{"formula": "orthorhombic MgSiN₂", "case": "temperature: 300, grain: 1000", "xc": "Boltzmann equation in PBEsol", "mean lattice thermal conductivity at 300 K by the Boltzmann equation in PBEsol [W/(m K)]": 52.53, "lattice thermal conductivity in its worst direction at 300 K by the Boltzmann equation in PBEsol [W/(m K)]": 48.03, "ratio of the best direction's lattice thermal conductivity to the worst's at 300 K by the Boltzmann equation in PBEsol": 1.15, "mean width of the phonons, as a share of their frequency, at 300 K by the Boltzmann equation in PBEsol [%]": 0.44, "share of the lattice thermal conductivity that is tunnelling between modes at 300 K by the Boltzmann equation in PBEsol [%]": 0.64, "mean lattice thermal conductivity in grains of 1000 nm at 300 K by the Boltzmann equation in PBEsol [W/(m K)]": 40.32, "measured": "thermal conductivity 23 W/(m K) (polycrystal, 300 K)"}
{"formula": "Cd₄ZnTe₅", "sg": "R3m, #160", "case": "temperature: 300", "xc": "Boltzmann equation in PBEsol", "mean lattice thermal conductivity at 300 K by the Boltzmann equation in PBEsol [W/(m K)]": 3.86, "lattice thermal conductivity in its worst direction at 300 K by the Boltzmann equation in PBEsol [W/(m K)]": 3.69, "ratio of the best direction's lattice thermal conductivity to the worst's at 300 K by the Boltzmann equation in PBEsol": 1.07, "mean width of the phonons, as a share of their frequency, at 300 K by the Boltzmann equation in PBEsol [%]": 2.21, "share of the lattice thermal conductivity that is tunnelling between modes at 300 K by the Boltzmann equation in PBEsol [%]": 2.83}